DFT (r2SCAN) gives the Mn-Pd-Al compound MnPd₄Al₅ (space group P4/mmm) a ρλ along the worst axis of 18.9 ×10⁻¹⁶ Ω m². r2SCAN+rVV10 shifted to the HSE06 gap gives Sn₂Cs₃Br₅Cl₂ (space group I4/mmm) a n(E ⊥ c) at 589 nm of 2.62 and an index of refraction along c at a wavelength of 589 nm of 2.15. DFT (r2SCAN) gives B-type dysprosium sesquioxide(201̄) (top layer O, then O and 2 Dy, from the bulk band edges) (remark: 4f levels left out) a CBM depth below vacuum of 1.98 eV. AM05 predicts that barium tin bromide (Ba₄SnBr₁₀) (space group I4/m) has a formation energy from the elements of -2.24 eV/atom. r2SCAN+rVV10 predicts that C₁₅H₁₆O₄S (space group P1̄) has a mean atomic volume of 9.2 A^3/atom. r2SCAN+rVV10 predicts that DyCsSb₂TeSe₄ (space group Pnma) (remark: 4f moments left out) has a magnetic moment per atom of 0.00 μB/atom. PBEsol+D3 predicts that a neutral vacant cadmium site in magnesium cadmium zinc oxide (Mg₂CdZnO₄) (space group P4/mmm) (32-atom supercell) (remark: doubtful: the moment doesn't fit the electron count, so bands are partly filled on this k-mesh) has a net μ_spin per cell of 1.027 Bohr magnetons and a largest local magnetic moment (spin contribution) of 0.186 Bohr magnetons. GW (G₀W₀@r2SCAN) predicts that sodium fluoride (NaF₅) (space group I4₁/amd) (P = 5 GPa) has a calculated bandgap energy of 2.18 eV. hybrid DFT (HSE06) gives thallium copper palladium fluoride (TlCuPdF₅) (space group Imma) a calculated bandgap energy of 2.13 eV. DFT (r2SCAN) predicts that orthorhombic BaSi2 (space group Pnma) has a mean atomic volume of 29.4 A^3/atom. In experiments on it, the volume is 29.03 Å³/atom (diffraction). r2SCAN+rVV10 predicts that C5H6N4O (space group P21/c) has a N 2p electron count per atom (filled states) of 3.5 and a DOS-weighted average of E − E_VBM over occupied N 2p states of -4.41 eV. DFT (r2SCAN) gives the La-Sc-Mg compound La₆ScMg₅ (space group Cmmm) a shear modulus G of 19.9 GPa, an elastic modulus of 50.1 GPa, a ν of 0.26, a density ρ of 4.39 g/cc, an inverse volume compressibility of 34.3 GPa and a universal elastic anisotropy index of 2.8.